{"formula": "monoclinic NaSb", "sg": "P21/c", "case": "r2SCAN+rVV10 optimized structure", "xc": "QSGW with the vertex", "computed minimum direct band gap [eV]": 1.30, "experiment": "band gap = 0.8 eV (monoclinic, approximate)"}
{"formula": "sillimanite (Al2SiO5)", "xc": "GW (G0W0 from r2SCAN)", "computed minimum direct band gap [eV]": 8.91, "quasiparticle renormalization factor Z at the VBM": 0.81, "Z(CBM)": 0.87, "experiment": "band gap = 9.1 eV (single crystal, XPS valence edge plus core-level electron energy loss onset)"}
{"formula": "tetragonal ZnIn2P4", "sg": "I-42d", "xc": "r2SCAN+rVV10", "computed minimum direct band gap [eV]": 1.58}
{"formula": "cubic perovskite BaGeO3", "xc": "hybrid DFT (HSE06)", "computed minimum direct band gap [eV]": 1.04, "computed fundamental gap including spin–orbit effects [eV]": 0.87, "computed minimum direct band gap with spin-orbit coupling [eV]": 0.95}
{"formula": "SrMgF4", "sg": "Cmc21", "xc": "hybrid DFT (HSE06)", "computed minimum direct band gap [eV]": 9.15, "computed fundamental gap including spin–orbit effects [eV]": 9.12}
{"formula": "chalcopyrite AgInSe2", "sg": "I-42d", "case": "on the r2SCAN+rVV10 structure", "xc": "B3LYP", "computed minimum direct band gap [eV]": 1.14, "experiment": "band gap = 1.2 eV (chalcopyrite, 298 K)"}
{"formula": "tetragonal BaAu2O2", "sg": "I41/amd", "xc": "hybrid DFT (HSE06)", "computed minimum direct band gap [eV]": 2.63, "computed fundamental gap including spin–orbit effects [eV]": 2.08}
{"formula": "monoclinic ordered K0.5Li0.5O", "sg": "P21/m", "xc": "hybrid DFT (HSE06)", "computed minimum direct band gap [eV]": 4.36}